| Formula | Symmetry | Case | measured | Functional | Calculated band gap E_g [eV] |
|---|---|---|---|---|---|
| Ba2Ti2Nb3O9 (barium titanium niobium oxide) | P4/mmm, No. 123 | - | - | r2SCAN | 0.0 |
| ringwoodite (Mg2SiO4) | - | +1.6% biaxial strain in the (001) plane | unstrained Mg2SiO4 (forsterite, Pnma): band gap 8.8 eV (298 K, approximate value) | r2SCAN | 5.6 |
| (10-10) Ge3Si surface | P63mc, No. 186 | 10.3 Å film, hydrogen-capped | - | HSE06 | 1.5 |
| KBaScGe2O7 | P-1, No. 2 | - | - | r2SCAN | 4.9 |
| Pb3SnTi2O9 (lead tin titanium oxide) | Cm, No. 8 | +1% uniaxial strain along [010], other dimensions held | - | PBE0 | 4.3 |
| Li3B13N14 | Pc | - | - | r2SCANh | 3.8 |
| fluorite-type SrCl2 | Fm-3m | - | band gap 7.5 eV (Cl K and L2) | HSE06@PBE | 6.7 |
| Rb4(N3)3I | Im-3, No. 204 | - | - | HSE06 | 5.3 |
| Ca2RuH6 (calcium ruthenium hydride) | Fm-3m, No. 225 | - | - | r2SCAN | 2.8 |
| 2H-SiC | - | - | band gap 3.2 eV (2H) | PBE0 | 3.9 |
| Mg3O2(OH)2 | P-3m1 | - | - | HSE06 | 6.0 |
| CdMgZn2Se4 (cadmium magnesium zinc selenide) | P3m1, No. 156 | - | - | PBE0@PBE | 2.7 |